rock-salt CaO; r²SCAN; cell volume per atom: 13.8 Å3/atom [measured: volume 13.92 Å³/atom (298 K, diffraction)]
Sr11CaSb9 (#45); r2SCAN+rVV10; NN Sb–Sb separation: 2.87 Å; nearest-neighbour Ca–Sb distance: 3.09 Å; nearest-neighbour Sr–Sb distance: 3.17 Å
Cs2AgSbCl6 double perovskite (Fm-3m), electrons; r2SCAN + spin-orbit coupling; Seebeck coefficient (1e+18 cm⁻³ doping, 300 K): -488 uV/K; Seebeck coefficient (1e+19 cm⁻³ doping, 300 K): -292 uV/K; Seebeck coefficient (1e+20 cm⁻³ doping, 300 K): -119 uV/K; Seebeck coefficient (1e+21 cm⁻³ doping, 300 K): -29 uV/K
Ca2VIr3 (#194), (10-10) slab, 14.2 Å film; HSE (remark: doubtful: it includes the strain energy of another functional's geometry); surface energy γ: 1.57 J/m2